| Formula | Space group | Case | Theory | Remark | Calculated Eg [eV] | experiment |
|---|---|---|---|---|---|---|
| InTa4Se8 | F-43m | - | HSE06 | - | 0.00 | - |
| Sn3PbSi2 | Imm2, No. 44 | +1.2% biaxial strain in the (100) plane | HSE06 | - | 0.00 | - |
| K3Nd3P4S16 | C2/c, No. 15 | - | HSE06 | 4f levels left out | 3.43 | - |
| Cs2Pd3US6 | Fmmm, No. 69 | - | HSE06 | - | 1.69 | - |
| wurtzite MgO | P63mc | - | HSE06 | - | 5.18 | MgO (Fm-3m): band gap = 7.8 eV (direct) |
| RhIn2 | I4/mcm, No. 140 | (101) face, 10.7 Å film | HSE06 | - | 0.00 | - |
| selenium | C2/c, No. 15 | +0.5% biaxial strain in the (001) plane | HSE06+D3(BJ) | - | 1.77 | unstrained Se (P3121): band gap = 1.8 eV (0 K) |
| LuFeGe2 | Cmcm, No. 63 | -4.5% biaxial strain in the (001) plane | PBEsol | - | 0.00 | - |
| Ta5Al3C | P63/mcm, No. 193 | - | r2SCAN | - | 0.00 | - |
| MnAu2 | I4/mmm, No. 139 | - | MS-B86bl | - | 0.00 | - |
| SrNiGe2 | Cmcm, No. 63 | (001) face, 6.3 Å film | N12 | - | 0.00 | - |
| Ag2GeS3 | Cmc21 | on the r2SCAN structure | B3LYP | - | 1.89 | band gap = 2.04 eV (powder, UV-vis diffuse reflectance) |